First-principles data

Task: estimate the r2SCAN with HSE06 band edges result for Al_i in Y3AlO6 [Cmc2_1] (growth conditions most conducive to defect formation) (remark: further charges may be stable).
Answer: formation energy (charge +3, Fermi level at VBM) -7.54 eV

Measurements on ZrNiSn (F-43m) find a smallest direct gap of 1.0 eV (half-Heusler, single crystal, optical reflectivity with Kramers-Kronig analysis).
Task: estimate the B3LYP result for ZrNiSn half-Heusler.
Answer: calculated minimum direct energy gap 1.64 eV

Task: estimate the r2SCAN+rVV10 result for Rb2MgCdAs2 [P-4m2].
Answer: enthalpy of formation -0.69 eV/atom

Task: estimate the r2SCAN+SOC result for a (010)-oriented surface of Sc5ZrP6 [C2/m] (5.6-Å-thick slab).
Answer: vacuum work function 3.92 eV

Q: What does r2SCAN+rVV10 with HSE06 band edges give for Al_Sn in MgSnSb2 [I-42d] (growth conditions most conducive to defect formation)?
A: The formation energy (charge 0, Fermi level at VBM) is 0.72 eV and the formation energy (charge -1, Fermi level at VBM) is 0.74 eV.

Q: What does PET-OMat-S (machine-learned potential) give for a (110)-oriented surface of ZrTiNbN3 [I4mm] (4.4-Å-thick slab)?
A: The surface formation energy is 1.01 J m-2.

Task: estimate the r2SCAN meta-GGA result for Y3Ru2Ir [P4/mmm].
Answer: unscreened free-carrier plasma energy ħω_p 6.09 eV, minimum unscreened plasma energy over polarizations 5.95 eV, lowest-energy plasmon 11.59 eV, plasmonic quality factor −ε_1/ε_2 at 633 nm 0.27, percentage of solar radiation absorbed by an opaque slab 39 % and luminous transmittance of a 10 nm thick film 40 %

Task: estimate the HSE06 hybrid DFT result for V_Al-Mg_Al in theta-Al2O3 [C2/m] (remark: Mg_Al–v_Al(-4) may not be converged; Mg_Al–v_Al can rearrange into a lower defect).
Answer: spin magnetic moment in the -4 charge state 0 μ_B

Q: What does r2SCAN + spin-orbit coupling give for AgBr2Cl [Cm]?
A: The energy separation of the spin-split valence bands is 0.00 meV, the linear spin-splitting coefficient for holes is 0.11 eV Å, the spin splitting Δ_CB is 0.00 meV and the coefficient α of the linear-in-k spin splitting in the conduction band is 0.08 eV Å.

Task: estimate the DFT (PBEsol) result for VCrGeC [P-3m1].
Answer: incompressibility 210 GPa

Q: What does DFT (PBEsol) give for neutral V_Ba (next to 3 Ag and 4 Cu) in Ba4Ag3Cu [Pmm2] (simulation box of 32 atoms)?
A: The D(E) averaged from about 0.4 eV below to about 0.4 eV above E_F is 0.724 states/eV per atom.

Q: What does r2SCAN with HSE06 band edges give for Ag_Hg in AgHg2GaS4 [I-42m] (growth conditions most conducive to defect formation)?
A: The formation energy (charge -1, Fermi level at VBM) is 0.98 eV.

Task: estimate the r2SCAN meta-GGA result for BeZn2SeTe2 [P63mc] (on the lattice of BeZn2STe2).
Answer: calculated band-gap energy 1.44 eV

Q: What does SevenNet-0 (machine-learned potential) give for Ag3SeF [R3]?
A: The frequency of the lowest Γ-point optical mode (negative values denote imaginary frequencies) is 49.81 cm⁻¹.

Q: What does r2SCAN+rVV10 give for Ga–Zn–In–Sn–O glass (26.9 at.% Ga, 7.3 at.% Zn, 3.3 at.% In, 3.3 at.% Sn and 59.2 at.% O) (remark: a learned potential made the glass)?
A: The high-frequency dielectric constant is 3.82 and the static relative permittivity is 12.8.

Task: estimate the r2SCAN meta-GGA result for Sc6Ni2N [P2_1/c].
Answer: electron population outside the atomic regions per formula unit 0.61